| Compound | Space group | Case | Method | Remark | Result | experiment |
|---|---|---|---|---|---|---|
| 3R graphite (C) | - | 2D form, 1 ML | LDA | - | cleavage energy 0.14 J m-2 | - |
| La$_2$O$_2$Se | P$\bar{3}$m1 | - | r2SCAN | without LO-TO splitting | maximum zone-center phonon frequency (no LO-TO splitting) 391 cm-1 | - |
| Ga$_8$P$_5$N$_3$ | I4/mmm | - | MACE-MPA-0 (machine-learned potential) | - | cell volume per atom 14.2 A^3/atom | - |
| Mg$_6$BiSb$_3$ | Cm | - | PET-OMAD-S (machine-learned potential) | - | Hill-averaged shear modulus G$_H$ 18.01 GPa; E$_{Hill}$ 47.41 GPa; highest Γ-point phonon frequency of the simulation cell 283.0 cm-1; mixing energy relative to Mg$_3$Sb$_2$ and Mg$_3$Bi$_2$ in the P$\bar{3}$m1 structure 2.273 meV atom⁻¹; ν$_{VRH}$ 0.316; longitudinal acoustic velocity (polycrystalline average) 3.828 km/s | - |
| K$_2$NaYF$_6$ | P2$_1$/c | - | r2SCAN | - | mass density 3.09 g/cc; cohesive energy per atom 4.80 eV atom⁻¹ | - |
| NbSiAs | P4/nmm | - | r2SCAN | - | cell volume per atom 16.2 A^3/atom | volume 16.04 Å³/atom (diffraction) |
| Re$_2$OsC | P$\bar{3}$m1 | - | r2SCAN | - | ΔE$_f$ 0.12 eV atom⁻¹ | - |
| Ce2CrN3 | Immm | - | PBE | - | highest magnetic moment on any atom 1.54 Bohr magnetons; net magnetization 0.00 T; magnitude of the spin polarisation of the Fermi-level density of states 0.0 %; energy by which FM order is favored over the best competing order -125 meV per magnetic atom | - |
| AlB2-type ScB$_2$ | - | - | LDA | - | Debye temperature (elastic) 1141 K | Debye temperature 790 K (calorimetric) |
| BaZnPF | P4/nmm | - | LDA (VWN) | - | computed E$_g$ (direct) 0.259 eV | - |
| In$_2$GaAs$_3$ | I$\bar{4}$m2 | - | PBEsol | - | elastic stiffness constant C$_{44}$ 39.28 GPa; ν$_{VRH}$ 0.283; empirically estimated Vickers hardness 4.537 GPa; longitudinal acoustic velocity (polycrystalline average) 4.247 km/s; S-wave velocity of the polycrystalline material 2.336 km/s; Debye temperature (elastic) 260.5 K | - |
| MnRhH$_2$ | R$\bar{3}$m | - | r2SCAN | - | mass density 7.88 g/cc; cohesive energy per atom 3.47 eV atom⁻¹; total DOS at the Fermi energy 0.26 per eV per atom | - |
| Mg$_4$OsN$_4$ | P$\bar{4}$3m | - | PBEsol | - | ΔE$_f$ 0.09 eV atom⁻¹ | - |
| TaSe$_2$ | P6$_3$/mmc | 2D form, 4-layer | PBE+D3(BJ) | - | cleavage energy 0.57 J m-2 | - |
| zinc-blende BP | F$\bar{4}$3m | -1% uniaxial deformation along [111] | GFN1-xTB (tight binding) | - | elastic strain energy 1.353 meV atom⁻¹; uniaxial normal stress (compression negative) -3.665 GPa | - |
| TiAlN$_2$ | P$\bar{4}$m2 | - | MACE-MPA-0 (machine-learned potential) | - | ΔE$_f$ -1.30 eV atom⁻¹ | - |
| pyrite-type CuS$_2$ | - | - | PBEsol | - | bulk modulus B$_0$ 94 GPa | bulk modulus 98.8 GPa (powder, X-ray diffraction to 7 GPa) |
| fluorite-type LuH2 | Fm-3m | +1.5% biaxial strain in the (001) plane | LDA (VWN)+SOC | - | electronic DOS in a window of about ±0.2 eV centered on the Fermi energy 0.201 states/eV per atom; mean Fermi velocity ⟨v$_F$⟩ 6.942 10⁵ m/s | - |
| Ag$_9$Cu$_8$Ga$_{21}$O$_{36}$ | P$\bar{3}$m1 | wavelength: 950, thickness: 10 | PBEsol | - | reflectance contrast between polarisations at 950 nm 31 points; mean absorption cross section per unit volume of a small sphere in water at wavelengths from 400 to 700 nm 4.2 μm² per μm³; mean absorption cross section per unit volume of a small sphere in water at wavelengths from 700 to 1350 nm 28.0 μm² per μm³; avg. imaginary dielectric constant from band-to-band transitions (800–2500 nm) 7.6 | - |
| CrB-type NiB | - | - | PBEsol | - | lowest optical phonon frequency at Γ (imaginary shown as negative) 207.8 cm-1; λ$_e$-ph 0.224; electronic mean free path ℓ at 300 K 11.66 nm | - |
| MgO | Fm-3m | -1.6% uniaxial strain along [001] | PBEsol | - | m$_e$* 0.35 m_e | - |
| KMgInAs$_2$ | I$\bar{4}$m2 | - | HSEsol | - | ΔE$_f$ -0.59 eV atom⁻¹ | - |
| YCd$_2$ | P6/mmm | - | r2SCAN | - | cell volume per atom 24.3 A^3/atom | YCd2 (P-3m1): volume 24.09 Å³/atom (diffraction) |
| Tl$_2$MoS$_4$ | I$\bar{4}$2m | - | HSE06 | - | computed minimum direct band gap 2.26 eV | - |
| zinc-blende AlSb | - | +4.5% equibiaxial strain in (001) | PBEsol | - | mass density 4.071 g/cc; nearest-neighbor distance averaged over all atoms 2.706 angstrom; minimum first-shell coordination distance d$_{min}$ of Al 2.706 angstrom; d$_{max}$ from Al to its first coordination shell 2.706 angstrom; out-of-plane strain normal to (001) -4.705 % | unstrained AlSb (cubic, F-43m): density 4.26 g/cm³ (298 K) |
| rock-salt NaCl | Fm$\bar{3}$m | -0.75% equibiaxial strain in (001) | HSE06 | - | computed electronic band gap 6.66 eV | unstrained NaCl (NaCl structure, Fm-3m): band gap 8.5 eV (approximate value) |
| SrBeO$_2$ | C2/c | spin-unpolarized | r2SCAN | - | mass density 4.67 g/cc; cohesive energy per atom 5.80 eV atom⁻¹ | - |
| SrUON$_2$ | Imma | - | r2SCAN | - | mass density 8.09 g/cc; signed distance to the hull of all other phases (positive above) 7 meV atom⁻¹; cohesive energy per atom 6.05 eV atom⁻¹ | - |
| La4CuFe2O12 | P-1 | - | r2SCAN+U | - | highest magnetic moment on any atom 3.62 Bohr magnetons; net magnetization 0.35 T; magnitude of the spin polarisation of the Fermi-level density of states 99 %; energy by which FM order is favored over the best competing order 23 meV per magnetic atom | - |
| Na$_2$TiO$_3$ | Cmcm | - | r2SCAN | - | cell volume per atom 12.7 A^3/atom | - |
| rock-salt LaS | - | - | PBE+D3(BJ) | - | electronic DOS in a window of about ±0.2 eV centered on the Fermi energy 0.555 states/eV per atom; mean Fermi velocity ⟨v$_F$⟩ 7.144 10⁵ m/s | - |
| K$_2$ZnGe$_3$ | P6/mmm | spin-unpolarized | r2SCAN | - | cell volume per atom 27.5 A^3/atom | - |